DFT results

1. Zr$_{3}$PSe$_{3}$ [P2$_{1}$/m, monoclinic]: r²SCAN average atomic basin volume of zirconium from Bader analysis 14.0 Å³, average atomic basin volume of phosphorus from Bader analysis 23.3 Å³, average atomic basin volume of selenium from Bader analysis 30.3 Å³
2. Pd$_{7}$Pt$_{2}$In$_{3}$ [Fmmm, orthorhombic]: r²SCAN computed band-gap energy 0.00 eV
3. In$_{2}$TeSe$_{4}$ [I4/m, tetragonal], Sb dopant on a Te site (Sb$_{Te}$), growth conditions most conducive to defect formation: r2SCAN+rVV10 with HSE06 band edges formation energy (E$_{F}$ = E$_{g}$/2) 0.96 eV
4. FeNi$_{6}$Ge [Fm$\bar{3}$m, cubic]: r²SCAN maximum local moment m$_{max}$ 3.25 μ_B, μ_0M_s 0.81 T, unsigned degree of spin polarisation at E$_{F}$ 55 %, energy by which FM order is favored over the best competing order 30 meV per magnetic atom
5. EuHP$_{4}$O$_{12}$ [P$\bar{1}$, triclinic]: r²SCAN energy above the convex hull 0.0 meV atom⁻¹, E$_{coh}$ 5.29 eV/atom, theoretical density 3.36 g/cm3
6. hcp Co, +4.5% [1$\bar{1}$00]/[0001] shear strain: HSE06 (remark: doubtful: it relaxed to a cell whose proportions differ from the given one's by over 8%) mean density of states in a window of roughly ±0.2 eV centred on E$_{F}$ 0.472 states/eV per atom, electron spin polarization in an energy window around E$_{F}$ -54.58 %, largest local spin magnetic moment μ$_{spin}$ 2.032 μ_B, strain energy -57.01 meV atom⁻¹, shear stress -1.927 GPa; vs measured: unstrained Co (P63/mmc): ordered moment = 1.71 μB (powder, for Co)
7. Bi$_{2}$Se$_{3}$ [P2$_{1}$/m, monoclinic], at a temperature of 300 K: r2SCAN+rVV10 κ$_{L}$ along a in a single 100 nm grain 0.48 W/m-K, phonon thermal conductivity in the b direction inside one 100 nm grain 1.1 W/m-K, intragrain lattice thermal conductivity along c for a grain size of 100 nm 0.55 W/m-K
8. TlMnZrTe$_{3}$ [Cmcm, orthorhombic]: r2SCAN+rVV10 EFG V$_{zz}$ (Zr) -1.62 ×10²¹ V/m², (V$_{xx}$ − V$_{yy}$)/V$_{zz}$ at the Zr site 0.53, magnitude of C$_{Q}$(Zr) 6.88 MHz, highest Zr NQR frequency 1.97 MHz
9. Mg$_{6}$Se$_{5}$S [C2/m, monoclinic]: r²SCAN conduction-band density-of-states effective mass 0.67 m0, effective conduction band density of states (300 K) 1.4e+19 cm^-3, energy difference between the first and second conduction bands 1.65 eV, m$_{h}$ 0.89 m0, valence band DOS mass 2.7 m0, effective density of states for holes at room temperature 1.1e+20 cm^-3
10. TaSnSb [Fddd, orthorhombic]: r²SCAN ⟨ε$_{2}$^inter⟩ (800–2500 nm) 27
11. Bi$_{2}$Te$_{3}$ [R$\bar{3}$m, rhombohedral], temperature: 300: Boltzmann equation in PET-MAD, on a structure that the potential relaxed and DFT didn't Tr(κ$_{L}$)/3 at room temperature (BTE, ML interatomic potential) 1.50 W/m-K, lattice thermal conductivity along the most conductive direction at room temperature from the Boltzmann transport equation with a machine-learned potential 2.00 W/m-K, lowest directional lattice thermal conductivity at room temperature from the Boltzmann transport equation with a machine-learning interatomic potential 0.51 W/m-K, lattice thermal conductivity anisotropy ratio κ$_{max}$/κ$_{min}$ at room temperature (BTE, machine-learned potential) 3.94, κ$_{L}$,avg (300 K, isotopically pure, BTE, MLIP) 1.51 W/m-K, mean ratio of phonon linewidth to phonon frequency at room temperature from the Boltzmann equation with MLIP force constants 2.54 %; vs measured: Bi2Te3 (hexagonal layered, R-3m): thermal conductivity = 2 W/(m K)
12. MgAg$_{2}$SiS$_{4}$ [I$\bar{4}$2m, tetragonal], at 4 GPa: LDA ε(0) 8.4
13. Ag2Hf(PO4)2 [P-3], electrons: HSE06 + SOC thermopower S with 1e+18 carriers/cm³ at room temperature -425 μV K⁻¹, thermopower S with 1e+19 carriers/cm³ at room temperature -233 μV K⁻¹, thermopower S with 1e+20 carriers/cm³ at room temperature -80 μV K⁻¹
14. InAs/InPSb (31.25% Sb) heterojunction, (001) orientation, at the in-plane lattice constant of InAs: HSE06 + SOC valence band offset of the first layer with respect to the second layer -0.122 eV, computed E$_{g}$(first layer) 0.300 eV
15. Sr2(CN2)Cl2 [C2/m], holes: r2SCAN + SOC highest power factor normalised by the relaxation time at room temperature 22 ×10¹⁰ W/(m K² s), highest power factor normalised by the relaxation time at 600 K 29 ×10¹⁰ W/(m K² s), highest power factor normalised by the relaxation time at 900 K 28 ×10¹⁰ W/(m K² s)
16. RbAgAu$_{2}$Se$_{2}$ [C2/m, monoclinic], using the CsAgAu$_{2}$Se$_{2}$ cell parameters: HLE16 computed band-gap energy 3.00 eV